Table 2. First ionisation energy of some elements
Element	IE (kJ/mol)
cerium	534
palladium	804